Computed values

Within r²SCAN, Sc6Ir2Ga (Immm) is found to have a unscreened plasma energy of free electrons of 1.64 eV, a least unscreened plasma energy over polarisations of 1.33 eV, a lowest plasmon of 13.10 eV, a plasmonic quality −ε1/ε2 at 633 nm of 0.07, a sunlight absorbed by an opaque piece of 44 % and a daylight through a 10 nm film of 27 %. Ca2MgAuN (P4/mmm) was studied in r²SCAN, where its states at Fermi level with spin-orbit coupling equals 0.34 per eV per atom. Gallium hopping between interstitial positions in Ga8BiAs7 (F-43m) (ion charge: 3, path: the easiest) was studied in r2SCAN on a learned potential's paths, where its migration barrier equals 0.86 eV. A disordered solid solution of CuSc0.633Al0.367O2 (P63/mmc) was studied in r²SCAN, where its formation energy equals -2.4 eV/atom. TiMn2 (P63/mmc) was studied in PET-OMat (a learned potential that was trained on PBE), at its own relaxed structure and not DFT's, where its volume equals 13 Å³/atom. In experiments on it, the volume is 13.38 Å³/atom (diffraction). Within r²SCAN, NaGaGeSe2S2 (C2) is found to have a mean distance from S to its 2 nearest neighbours of 2.253 Å and a mean distance from Se to its 2 nearest neighbours of 2.392 Å. Within r²SCAN, GdPtGe2 (Immm) is found to have a volume of 20 Å³/atom. Within r2SCAN shifted to the HSE06 gap, HoPaSi2O8 (I-4m2) (remark: 4f levels left out) is found to have an onset of direct absorption at 1 per μm of 4.92 eV, a computed onset above band gap of 0.04 eV, an onset of direct absorption at 10 per μm of 5.07 eV, a direct absorption at 589 nm of 0.00 per μm and an efficiency of an ideal solar cell 0.5 μm thick by direct absorption of 0.0 %.